First-principles data

MnGa2Se4 (manganese gallium selenide) in I-4, tetragonal by DFT (r2SCAN) → maximum spin magnetic moment on a single atom 4.383 μB, median of the energy distribution of optical transitions 5.425 eV; vs experiment: ordered moment 4.8 μB (for Mn, neutron powder diffraction at 4.2 and 3 K)
CrO4Zn2 in C2/c, monoclinic, lattice fixed to that of Zn2WO4 by hybrid DFT (HSE06) → maximum spin magnetic moment on a single atom 1.860 μB
MgLa2GeO6 in R-3, Re substituting for Ge, 1 in 4 by DFT (r2SCAN) (remark: doubtful: two programs disagree under PBEsol) → maximum spin magnetic moment on a single atom 1.616 μB
Ba2LaO6Ru in R-3, rhombohedral by mBJ → maximum spin magnetic moment on a single atom 2.115 μB; vs experiment: Ba2LaO6Ru (P-1): ordered moment 1.96 μB (powder, for Ru, neutron diffraction)
F6MgMo in C2/m, monoclinic, two-dimensional structure, 2-layer slab by HLE16 → maximum spin magnetic moment on a single atom 1.971 μB
CrF6Hg in R-3, rhombohedral by DFT (r2SCAN) → maximum spin magnetic moment on a single atom 1.721 μB
InGaAlVAs4 in Pm, +0.8% uniaxial strain along [100] by r²SCAN+D3(BJ) → maximum spin magnetic moment on a single atom 1.910 μB, energy relative to the unstrained structure 0.408 meV atom⁻¹, longitudinal stress in uniaxial tension (+) or compression (−) 0.685 GPa
BaFeO5Sr2 in Immm, orthorhombic by DFT-PBEsol (remark: doubtful: the k-mesh, or the interpolation on it, may be too coarse) → maximum spin magnetic moment on a single atom 2.260 μB